DFT results

CaNi2Al (Pmmn, no. 59) | r2SCAN | DOS at the Fermi level 0.41 per eV per atom
GeSi2As4 (I-42m, no. 121) | r2SCAN | band gap pressure coefficient -55.6 meV/GPa | calculated band gap volume deformation potential 3.22 eV | calculated rate of change of the minimum vertical gap with the natural logarithm of volume 2.36 eV | bulk modulus 57.8 GPa
Mg2CoIrAs2 (Ibam, no. 72) | r2SCAN | electronic density of states N(E_F) with SO coupling 0.32 per eV per atom
Ni3Ge(101) (I4/mmm, no. 139), outermost layer Ge, subsurface Ni and, on the other side, outermost layer Ni, subsurface Ni and Ni | r2SCAN | average surface formation energy 2.21 J m⁻² | half the trace of the mean surface stress tensor (tensile positive) 1.8 N/m
film of tetragonal AgAlSe2 (101) on cuprite Cu2O (110) | r2SCAN+rVV10 with HSE06 band edges | barrier height for holes going from the film to the substrate -0.962 eV | barrier height for electrons going from the substrate to the film -0.601 eV
BaSbTeO6 (P312, no. 149) | r2SCAN | O quadrupolar coupling constant C_Q (absolute value) 5.89 MHz | O NQR frequency ν_NQR (highest line) 1.63 MHz
LaCdGa2Al (I-4m2, no. 119) | HSE06 | average volume per atom 21.5 Å³ per atom
Cu2MgSiTe3S (Cm, no. 8) | r2SCAN+rVV10 shifted to the HSE06 gap | calculated absorption onset energy minus bandgap 0.17 eV | direct absorption edge (α = 10 μm⁻¹) 2.49 eV | linear absorption coefficient (direct transitions, 589 nm) 3.0 per μm | theoretical maximum power conversion efficiency of a 0.5 μm thick solar cell from direct absorption 23.0 %
Na3AgHf2Se6 (C2/m, no. 12) | r2SCAN | minimum Hf–Se interatomic distance 2.68 Å | minimum Na–Se interatomic distance 2.87 Å | minimum Ag–Se interatomic distance 2.88 Å
Co2WAl2 (I4/mmm, no. 139) | LDA | average volume per atom 12.8 Å³ per atom
ThVB4 (Cmmm, no. 65) | r2SCAN | real part of the relative permittivity at 633 nm 7.7 | ε_2 at 633 nm 16
MnCo3 (I4/mmm, no. 139) | r2SCAN | spontaneous magnetization 2.29 T | spin polarisation at the Fermi level -64 %; vs experiment: Co0.75Mn0.25 (alloy, Fm-3m): saturation moment per atom = 0.5 μB (magnetisation)
1L-PtSeS/1L-PtSTe | r2SCAN+rVV10 | interlayer adhesion energy 15.69 meV Å⁻² | interlayer separation 3.506 Å | interfacial dipole step ΔV 0.41 eV
bixbyite indium sesquioxide (Ia-3, no. 206), V(O) | r2SCAN with HSE06 band edges (remark: further charges may be stable) | (2+/+) thermodynamic transition level above the valence band edge 2.37 eV | (2+/+) thermodynamic transition level below the conduction band edge 0.23 eV | (+/0) thermodynamic transition level above the valence band edge 2.56 eV | (+/0) thermodynamic transition level below the conduction band edge 0.03 eV
Rb3MnSc2S6 (C2/m) | r2SCAN shifted to the HSE06 gap | calculated absorption onset energy minus bandgap 0.05 eV | direct absorption edge (α = 10 μm⁻¹) 2.79 eV | linear absorption coefficient (direct transitions, 589 nm) 4.6 per μm | theoretical maximum power conversion efficiency of a 0.5 μm thick solar cell from direct absorption 22.4 %
Rh3Sn (I4/mmm, no. 139), -3% biaxial strain in the (100) plane | r2SCAN | lowest Γ-point phonon frequency excluding acoustic modes (imaginary reported as negative) 138.1 cm-1